HSE run on C₂₆H₂₆N₂S₄ (P1) finished: calculated VBM–CBM gap = 2.12 eV
HSE run on Nb2NiSe6 (C2/m) finished: calculated VBM–CBM gap = 0.00 eV
HSE run on magnesium carbide Mg₂C₃ (C2/m), +3.6% uniaxial deformation along [001] finished: calculated VBM–CBM gap = 1.91 eV
GGA-PBEsol run on calcium zinc phosphide CaZn₂P₂ (P3̄m1), (0001) plane strained biaxially by +1.5% finished: calculated VBM–CBM gap = 0.65 eV
r²SCAN run on La₂SiO₅ (C2/c), without spin polarization finished: calculated VBM–CBM gap = 5.13 eV; vs experimental value: La2SiO5 (P21/c): optical gap 4.94 eV (undoped, indirect Tauc plot, diffuse reflectance)
r²SCAN run on intermetallic TaVCo (Imma) finished: calculated VBM–CBM gap = 0.00 eV
HSE run on sodium lithium gold oxide NaLi₂AuO₂ (Pnnm) finished: calculated VBM–CBM gap = 3.60 eV
HSE run on barium gadolinium copper telluride BaGdCuTe₃ (Cmcm) finished: calculated VBM–CBM gap = 1.15 eV
HSE run on Y₂NiGeO₆ (P2₁/c) finished: calculated VBM–CBM gap = 4.98 eV
HSE run on intermetallic HfMn₂Pt₉ (P3̄m1) finished: calculated VBM–CBM gap = 0.00 eV
HSE run on Rb₃Ce(BO₃)₂ (P3̄m1) finished: calculated VBM–CBM gap = 2.82 eV
r²SCAN run on barium platinum gold germanide Ba₂Pt₃AuGe₄ (P4̄m2) finished: calculated VBM–CBM gap = 0.00 eV
r2SCANh run on PbMg₇S₆Se₂ (P3m1) finished: calculated VBM–CBM gap = 2.34 eV
HSEsol run on Cu3SiTe4 (I-42m) finished: calculated VBM–CBM gap = 0.00 eV
N12 run on Sn₅S₄Se (R3̄m) finished: calculated VBM–CBM gap = 0.00 eV; vs experimental value: SnS0.8Se0.2 (alloy, orthorhombic, Pnma): smallest direct gap 1.2 eV (film, UV-Vis transmission)
r²SCAN run on Cs5KSb2 (P-6m2) finished: calculated VBM–CBM gap = 0.30 eV
HSE run on LaNbO₃(TeO₃) (P1̄) finished: calculated VBM–CBM gap = 4.84 eV
r2SCAN+rVV10 run on AuInTe2 (P-4m2) finished: calculated VBM–CBM gap = 0.00 eV
r2SCAN+rVV10 run on Au2Se (P4/nmm) finished: calculated VBM–CBM gap = 0.00 eV
HSE run on AlP (P42/mnm), +1.5% biaxial strain in the (100) plane finished: calculated VBM–CBM gap = 2.34 eV; vs experimental value: unstrained AlP (zincblende, F-43m): band gap 2.4 eV (indirect)
HSE run on Bi5CuS8 (C2) finished: calculated VBM–CBM gap = 0.75 eV
HSE run on sodium lithium gold bromide NaLi₃Au₄Br₈ (R3̄m), (0001) plane strained biaxially by +1.2% finished: calculated VBM–CBM gap = 4.02 eV
HSE run on AgZn2InO4 (I-42m), -3% uniaxial strain along [110] finished: calculated VBM–CBM gap = 1.17 eV
HSE run on TiGeO₄ (P2₁), (2,2) superlattice finished: calculated VBM–CBM gap = 5.68 eV